{"formula": "Co4Al3Si", "sg": "P4/mmm", "xc": "r2SCAN meta-GGA", "fractional change in magnetic moment per fractional change in volume": 1.56, "bulk modulus B [GPa]": 203}
{"formula": "HfCoGe", "sg": "Pnma", "xc": "r2SCAN meta-GGA", "fractional change in magnetic moment per fractional change in volume": 3.11, "bulk modulus B [GPa]": 159}
{"formula": "SnVTe4", "sg": "C2/m", "xc": "r2SCAN+rVV10", "fractional change in magnetic moment per fractional change in volume": 0.39, "bulk modulus B [GPa]": 31.8}
{"formula": "Ti5SnSb2", "sg": "I4/mcm", "xc": "r2SCAN meta-GGA", "fractional change in magnetic moment per fractional change in volume": 3.27, "bulk modulus B [GPa]": 121}
{"formula": "BaCa2LaRu", "sg": "P4/mmm", "xc": "r2SCAN meta-GGA", "fractional change in magnetic moment per fractional change in volume": 1.60, "bulk modulus B [GPa]": 26.8}
{"formula": "Hf3Fe4Al", "sg": "P4/mmm", "xc": "r2SCAN meta-GGA", "fractional change in magnetic moment per fractional change in volume": 1.80, "bulk modulus B [GPa]": 151}
{"formula": "L10 MnPd", "sg": "P4/mmm", "xc": "r2SCAN meta-GGA", "fractional change in magnetic moment per fractional change in volume": 0.41, "bulk modulus B [GPa]": 141}
{"formula": "Y3CoAl3", "sg": "C2/m", "xc": "r2SCAN meta-GGA", "fractional change in magnetic moment per fractional change in volume": 1.53, "bulk modulus B [GPa]": 67.2}
{"formula": "Fe3Co2", "sg": "I4/mmm", "xc": "r2SCAN meta-GGA", "fractional change in magnetic moment per fractional change in volume": 0.36, "bulk modulus B [GPa]": 198}
{"formula": "Zr9Co2P4", "sg": "P4/mbm", "xc": "r2SCAN meta-GGA", "fractional change in magnetic moment per fractional change in volume": 2.14, "bulk modulus B [GPa]": 142}
{"formula": "Mn2Co2Al7", "sg": "C2/m", "xc": "r2SCAN meta-GGA", "fractional change in magnetic moment per fractional change in volume": 1.45, "bulk modulus B [GPa]": 121}
{"formula": "NiIr", "sg": "C2/m", "xc": "r2SCAN meta-GGA", "fractional change in magnetic moment per fractional change in volume": 4.59, "bulk modulus B [GPa]": 270}
{"formula": "Ag4InF8", "sg": "R-3m", "xc": "r2SCAN meta-GGA", "fractional change in magnetic moment per fractional change in volume": 0.02, "bulk modulus B [GPa]": 24.8}
{"formula": "Ti5Si3", "sg": "I4/mcm", "expt.": "Ti5Si3 (P63/mcm): bulk modulus 140 GPa (single crystal, Hill average of elastic constants measured by resonance)", "xc": "r2SCAN meta-GGA", "fractional change in magnetic moment per fractional change in volume": 3.09, "bulk modulus B [GPa]": 139}
{"formula": "TiPd4Zn5", "sg": "P4/mmm", "xc": "r2SCAN meta-GGA", "fractional change in magnetic moment per fractional change in volume": 1.61, "bulk modulus B [GPa]": 146}
{"formula": "ZrTi5Mn4", "sg": "P4/mmm", "xc": "r2SCAN meta-GGA", "fractional change in magnetic moment per fractional change in volume": 5.83, "bulk modulus B [GPa]": 94.1}
{"formula": "VWP4", "sg": "Cm", "xc": "r2SCAN meta-GGA", "fractional change in magnetic moment per fractional change in volume": 6.27, "bulk modulus B [GPa]": 169}
{"formula": "Ta7Fe6", "sg": "R-3m", "xc": "r2SCAN meta-GGA", "fractional change in magnetic moment per fractional change in volume": 1.52, "bulk modulus B [GPa]": 201}
{"formula": "Sc7Pt2Se2", "sg": "Imm2", "xc": "r2SCAN meta-GGA", "fractional change in magnetic moment per fractional change in volume": 5.86, "bulk modulus B [GPa]": 88.7}
{"formula": "Sc2MnAg", "sg": "P4/mmm", "xc": "r2SCAN meta-GGA", "fractional change in magnetic moment per fractional change in volume": 0.49, "bulk modulus B [GPa]": 73.4}
{"formula": "CoNiPdPt", "sg": "I-4m2", "xc": "r2SCAN meta-GGA", "fractional change in magnetic moment per fractional change in volume": 0.24, "bulk modulus B [GPa]": 205}
{"formula": "Ni9Zn2Ga", "sg": "P4/mmm", "xc": "r2SCAN meta-GGA", "fractional change in magnetic moment per fractional change in volume": 0.99, "bulk modulus B [GPa]": 196}
{"formula": "Sc5Bi3", "sg": "P63/mcm", "xc": "r2SCAN meta-GGA", "fractional change in magnetic moment per fractional change in volume": 1.97, "bulk modulus B [GPa]": 70.6}
{"formula": "Hf3Fe4P4", "sg": "Immm", "xc": "r2SCAN meta-GGA", "fractional change in magnetic moment per fractional change in volume": 1.55, "bulk modulus B [GPa]": 164}
{"formula": "Mn2RhIr", "sg": "I4/mmm", "xc": "r2SCAN meta-GGA", "fractional change in magnetic moment per fractional change in volume": 0.89, "bulk modulus B [GPa]": 196}
{"formula": "Ti2AuO", "sg": "Cmcm", "xc": "r2SCAN meta-GGA", "fractional change in magnetic moment per fractional change in volume": 5.88, "bulk modulus B [GPa]": 175}
{"formula": "EuPb", "sg": "P4/mmm", "xc": "r2SCAN meta-GGA", "fractional change in magnetic moment per fractional change in volume": 0.03, "bulk modulus B [GPa]": 38.5}
{"formula": "LaCu3Ni4O12", "sg": "Im-3", "xc": "r2SCAN+U", "fractional change in magnetic moment per fractional change in volume": 1.66, "bulk modulus B [GPa]": 197}
{"formula": "TiNb2Bi", "sg": "Cmcm", "xc": "r2SCAN meta-GGA", "fractional change in magnetic moment per fractional change in volume": 3.70, "bulk modulus B [GPa]": 110}
{"formula": "ZrCoRhSi2", "sg": "I-4m2", "xc": "r2SCAN meta-GGA", "fractional change in magnetic moment per fractional change in volume": 14.8, "bulk modulus B [GPa]": 178}
{"formula": "Y2C", "sg": "Fd-3m", "xc": "r2SCAN meta-GGA", "fractional change in magnetic moment per fractional change in volume": -0.97, "bulk modulus B [GPa]": 65.6}
{"formula": "filled skutterudite LaFe4As12", "sg": "Im-3", "xc": "r2SCAN meta-GGA", "fractional change in magnetic moment per fractional change in volume": 3.71, "bulk modulus B [GPa]": 125}